First-principles data

revPBE+D3 predicts that Cr3Ir (Pm-3n) has a Cr spin moment of 0.88 Bohr magnetons.
As measured, NaCrSi2O6 (C2/c) has an ordered moment of 2.3 μB (for Cr). LAK predicts that kosmochlor (NaCrSi2O6) has a Cr spin moment of 2.43 Bohr magnetons.
DFT-PBE gives C15 ZrCr2 a Cr spin moment of 0.00 Bohr magnetons.
vdW-DF3-opt2 gives spinel zinc chromite a Cr spin moment of 2.32 Bohr magnetons.
In the lab, CrPt3 (Pm-3m) shows an ordered moment of 2.88 μB (for Cr, polarized neutron diffraction) and an ordered moment of 0.27 μB (Cu3Au (L1_2) type, for Pt, 298 K, antiparallel to Cr moment, neutron diffraction). DFT-PBE predicts that L12 CrPt3 (Pm-3m) has a Cr spin moment of 2.75 Bohr magnetons and a Pt spin moment of 0.05 Bohr magnetons.